DFT results

YAlO$_{3}$(001) (Pnma) covered by LaMg$_{3}$(110) (Fm$\bar{3}$m) by r2SCAN+rVV10 with HSE06 band edges (remark: this method failed a lab check: a barrier's change between two metals on one substrate) → n-type barrier height 2.74 eV, p-type barrier height 4.62 eV
tetragonal Sr$_{2}$TaMoO$_{6}$ in I4/m by DFT-r2SCAN → average molybdenum spin moment with its induced spin polarisation included 2.84 μ_B
cubic Hf$_{3}$SiO$_{8}$ in P$\bar{4}$3m by DFT-r2SCAN → crystal density 9.20 g/cm^3, decomposition energy (negative if stable) 69 meV/atom, E$_{coh}$ per atom 7.43 eV atom⁻¹
tetragonal ScHf$_{3}$Ir$_{12}$ in P4/mmm, Mössbauer signal from 193Ir nuclei by DFT-r2SCAN → average isomer shift relative to Ir metal 0.57 mm/s
PtSe$_{2}$(0001) (P$\bar{3}$m1) grown on Bi$_{2}$Te$_{3}$(0001) (R$\bar{3}$m) by r2SCAN+rVV10 → minimum interfacial distance 3.47 Å
tetragonal C$_{4}$H$_{12}$Cl$_{2}$CoN$_{20}$ in P4nc, at a pressure of 8 GPa by DFT-r2SCAN → maximum atom-resolved spin moment 0.877 μ_B
CaAuZn2Si in I4mm by DFT-r2SCAN → lowest Γ-point phonon frequency excluding acoustic modes (imaginary reported as negative) 86.13 cm^-1
Mg2La2Pd in I4/mmm by DFT-r2SCAN → lattice constant a 3.654 Å, c-axis lattice parameter 20.55 Å, crystal density 5.240 g/cm^3, average nearest-neighbor distance 3.118 Å, shortest Pd–X distance (X in the first shell) 3.133 Å, longest Pd–X distance (X = first-shell neighbor) 3.133 Å
orthorhombic TlNiGaO$_{4}$ in Imma by r2SCAN+U → formation energy relative to the convex hull 103 meV/atom, crystal density 7.97 g/cm^3, SOC-corrected formation energy -1.346 eV atom⁻¹
monoclinic SrCaGeS$_{4}$ in P2$_{1}$/m by DFT-r2SCAN → ∂E$_{g}$/∂p -6.6 meV/GPa, calculated band-gap deformation potential dE_g/d ln V 0.25 eV, calculated direct-gap volume deformation potential a$_{V}$ -0.92 eV, bulk modulus (K) 38.2 GPa
orthorhombic Sr$_{2}$Au in Pnnm by DFT-r2SCAN → unscreened Drude ħω_p 3.19 eV, smallest eigenvalue of the unscreened plasma frequency tensor 2.68 eV, energy of the lowest plasmon mode 3.69 eV, energy width of the transparent range above the plasmon 0.19 eV, −Re(ε)/Im(ε) at a wavelength of 633 nm 0.93, percentage of solar radiation absorbed by an opaque slab 37 %
monoclinic V$_{5}$Mo in C2/m by DFT-r2SCAN → calculated E$_{g}$ 0.00 eV
GeAsTeSe glass (atomic ratio Ge:As:Te:Se = 14:17:12:57) by r2SCAN+rVV10 (remark: a learned potential made the glass) → specific heat capacity in the harmonic approximation at 500 K 0.294 J g⁻¹ K⁻¹, specific heat capacity in the harmonic approximation at 600 K 0.296 J g⁻¹ K⁻¹
tetragonal Nb$_{8}$CuCd in P4mm by DFT-r2SCAN → average volume per atom 17.7 Å^3/atom
tetragonal VNi$_{6}$Zn in P4/mmm by DFT-r2SCAN → compression modulus 217 GPa
hemimorphite (Zn$_{4}$Si$_{2}$O$_{7}$(OH)$_{2}$·H$_{2}$O) by PBE0 → E$_{f}$ -1.84 eV atom⁻¹ [expt.: formation enthalpy -3865 kJ/mol for Zn4Si2H4O10, or -2.003 eV/atom (298.15 K, melt solution calorimetry)]
orthorhombic Eu$_{4}$AgAs in Cmmm by rVV10 → lowest Γ-point phonon frequency excluding acoustic modes (imaginary reported as negative) 54.02 cm^-1
Li2TlPuO6 in R3 by DFT-r2SCAN → electron effective mass m* 1.20 m_e
tetragonal Sc$_{5}$In$_{2}$Al in I4/mmm, (100) facet, film thickness 6.7 Å by DFT-HSE06 (remark: doubtful: it includes the strain energy of another functional's geometry) → γ$_{surf}$ 1.17 J m⁻²
CaCuZn2 in Cmcm by DFT-r2SCAN → wavelength at the reflectance minimum 440 nm, reflectance at the dip 47 %
orthorhombic ordered Sr$_{2}$Al$_{0.5}$Ga$_{1.5}$O$_{5}$ in Fmm2, using the Ca$_{4}$AlGa$_{3}$O$_{10}$ cell parameters by DFT-r2SCAN (remark: without LO-TO splitting) → highest Γ-point phonon frequency 854 cm^-1
monoclinic ordered Cd$_{0.5}$Zn$_{0.5}$Sn$_{0.5}$Ge$_{0.5}$S$_{2}$ in Pm by DFT-PBEsol (remark: without LO-TO splitting) → highest Γ-point phonon frequency 319 cm^-1
cubic Ba$_{2}$TiGeO$_{6}$ in Fm$\bar{3}$m by DFT-PBEsol (remark: doubtful) → orientation-averaged phonon thermal conductivity at 300 K 5.679 W m-1 K-1, isotopically pure lattice thermal conductivity κ$_{pure}$ at 300 K, averaged over x, y and z 5.706 W m-1 K-1
monoclinic Y$_{6}$GaSe$_{3}$S$_{2}$ in C2/m by DFT-r2SCAN → density of states at the Fermi level 0.35 per eV per atom